First-principles data

1. Cs4TlBi3 (Pmm2): r²SCAN+rVV10 calculated electronic band gap 0.00 eV
2. Cu2PdSi (I-4m2): hybrid DFT (HSE06) calculated electronic band gap 0.00 eV
3. ordered InAs0.4Sb0.6 (R-3m): hybrid DFT (HSE06) calculated electronic band gap 0.00 eV; vs experimental value: InAs0.4Sb0.6 (alloy, F-43m): optical gap 0.1 eV (298 K, approximate composition of gap minimum; may be raised by Moss-Burstein shift, optical absorption)
4. anatase TiO2 (I41/amd): PBE0 calculated electronic band gap 4.45 eV; vs experimental value: band gap 3.2 eV (anatase, bulk value)
5. ordered TiRu2Sn0.75Ge0.25 (Pm-3m): hybrid DFT (HSE06) calculated electronic band gap 0.73 eV
6. ScGa(BO3)2 (R-3): DFT (r2SCAN) calculated electronic band gap 5.04 eV
7. V6FeRh (Cmmm): DFT (r2SCAN) calculated electronic band gap 0.00 eV
8. Bi2CdS4 (C2/m): hybrid DFT (HSE06) calculated electronic band gap 2.20 eV
9. Ti(SO4)2·2H2O (P21/c): hybrid DFT (HSE06) calculated electronic band gap 4.12 eV
10. ordered NiSn0.5Ge0.5 (Pbcm): hybrid DFT (HSE06) calculated electronic band gap 0.00 eV
11. InAl5As3Bi3 (P3m1), on the lattice of InAl5As3Sb3: revM11 calculated electronic band gap 4.46 eV
12. Ba2CeTcO6 (Fm-3m): hybrid DFT (HSE06) calculated electronic band gap 2.34 eV
13. Ra3CaF8 (I4/mmm): hybrid DFT (HSE06) calculated electronic band gap 7.72 eV
14. Ca2IrCdC (P4/mmm): vdW-DF-cx calculated electronic band gap 0.00 eV
15. Ca2Al3 (Fdd2), (100) face, 12.7 Å film: hybrid DFT (HSE06) calculated electronic band gap 0.00 eV
16. Ga2AsS4 (P4/nnc): hybrid DFT (HSE06) calculated electronic band gap 2.84 eV
17. Mg3Y2Sc (P4/mmm): OFR2 calculated electronic band gap 0.00 eV
18. ordered Sc0.5Ga0.5N (P4mm), on the lattice of ScAlN2: hybrid DFT (HSE06) calculated electronic band gap 1.41 eV
19. CaAg2SnBr6 (R-3): hybrid DFT (HSE06) calculated electronic band gap 3.70 eV
20. CeThSb2 (R-3m): DFT (r2SCAN) calculated electronic band gap 0.00 eV
21. Sr6ZnGa (Cmmm): HSEsol calculated electronic band gap 0.00 eV
22. BaHg2 (Imma): DFT (r2SCAN) calculated electronic band gap 0.00 eV
23. ZnSb2O6 (C2/m), at 15 GPa: DFT (LDA) calculated electronic band gap 0.98 eV; vs experimental value: ZnSb2O6 (P42/mnm): optical gap 3.38 eV (the weak onset of a forbidden direct transition, at an unstated temperature, from a Tauc plot, on a single crystal)
24. Sr3As4 (Fdd2): DD-r²SCANH with spin-orbit coupling calculated electronic band gap 1.26 eV